Calculated properties

Task: estimate the SCAN result for SnZn3Te4 (No. 215).
Answer: N(E) within ~0.2 eV of EF 0.157 states/eV per atom

Q: What does r2SCAN+rVV10 shifted to the HSE06 gap give for (N2H6)2(N2H5)2(P6O18) (No. 2)?
A: The long-wavelength refractive index is 1.54, the optical permittivity ε_opt is 2.38, the index of refraction at 589 nm is 1.55, the long-wavelength Δn is 0.012, the 589 nm birefringence is 0.012 and the constringence is 83.

Task: estimate the LAK result for HfIr2Cu (No. 123).
Answer: volume per atom 15.3 Å³/atom

Task: estimate the LDA result for AlBN2 (No. 8) (+1.5% biaxial strain in the (001) plane, other dimensions held).
Answer: strain energy 6.754 meV atom⁻¹ and mean in-plane stress σ∥ (positive = tensile) 8.114 GPa

Q: What does r2SCAN give for Mg2VO4 (No. 139)?
A: The magnetic moment is 0.00 μB per atom.

Q: What does r2SCAN+rVV10 give for molybdenum sulfoselenide (MoSeS) (No. 164) (remark: without LO-TO splitting)?
A: The highest optical phonon frequency at Γ is 446 1/cm.
Measurements on MoSeS (Janus 2H-type monolayer, P3m1) find a highest zone-centre phonon of 444 cm⁻¹ (monolayer, 10 K, Raman).

Q: What does r2SCAN with spin–orbit coupling give for electrons in SrSnP (No. 129) (remark: The undoped crystal's own electrons and holes change the coefficient by 10 μV/K or more up to 10²¹ per cm³ at 300 K, up to 10²¹ at 600 K and up to 10²¹ at 900 K, and the second set's often at heavier doping and lower temperature too. Those values hang on the overlap, and on giving electrons and holes the same relaxation time. r2SCAN can close a real gap. HSE06 gives these bands no gap)?
A: The Seebeck coefficient at 300 K and a carrier concentration of 1e+21 cm⁻³ is -2 μV K⁻¹.

Q: What does r2SCAN+rVV10 give for CsAgBi2O4 (C2/m)?
A: The hole mass 26° off [101] is 0.92 m0, the hole effective mass along b is 2.7 m0 and the hole mass 19° off [10−1] is 4.8 m0.

Q: What does r2SCAN give for Na3Sc(BO3)2 (No. 14)?
A: The elastic shear modulus is 37.3 GPa, the Young modulus is 96.9 GPa, the ν is 0.30, the ρ is 2.91 g/cm³, the B is 62.6 GPa and the universal elastic anisotropy index is 6.1.

Task: estimate the r2SCAN+rVV10 result for Hf3Pt2SSe9 (P3m1).
Answer: formation energy from the elements -1.13 eV atom⁻¹

Task: estimate the r2SCAN result for Sc2IrO5 (No. 1).
Answer: ρ 6.57 g/cm³, ΔE vs. competing phases 101 meV atom⁻¹, cohesion energy 6.34 eV atom⁻¹ and DOS at EF 0.15 per eV per atom

Task: estimate the r2SCAN result for Cs4Rb2Zn2O5 (No. 8).
Answer: computed energy band gap 2.17 eV

Q: What does PBEsol give for Zr4TiC5 (No. 166)?
A: The formation energy from the elements is -0.88 eV atom⁻¹.

Q: What does HSE06 give for Mn2Fe3Pt2Ni (No. 25) (at 9 GPa) (remark: not the ground state; doubtful: it relaxed to a cell whose proportions differ from the given one's by over 8%)?
A: The N(E) within ~0.2 eV of EF is 0.226 states/eV per atom, the degree of spin polarisation around EF is -13.60 % and the largest local magnetic moment (spin contribution) is 4.156 Bohr magnetons.

Q: What does r2SCAN+rVV10 give for Ba2Ca2SbAsO (I4mm) (at 600 K)?
A: The median speed of the phonons responsible for heat conduction along the easiest heat-flow direction is 2.0 km/s and the median lifetime of heat-carrying phonons along the direction of highest thermal conductivity is 5.1 ps.

Task: estimate the DD-r2SCANH with spin-orbit coupling result for MgAl2Se4 (R-3m).
Answer: Eg^dir − Eg (DD-r2SCANH) 0.00 eV